First-principles data

Task: estimate the an estimate of Ce³⁺'s light (PBEsol ΔSCF and a learned potential's force constants) result for LiGd2SiB3O10 (space group P21).
Answer: estimated Ce³⁺ Stokes shift 0.14 eV and est. emission FWHM per band (Ce³⁺ doublet, 300 K) 167 meV

Q: What does an estimate of Ce³⁺'s light (r2SCAN+U ΔSCF and a learned potential's force constants) give for CaAl2S4 (space group Fddd, #70)?
A: The estimated Ce³⁺ Stokes shift is 0.10 eV and the est. emission FWHM per band (Ce³⁺ doublet, 300 K) is 124 meV.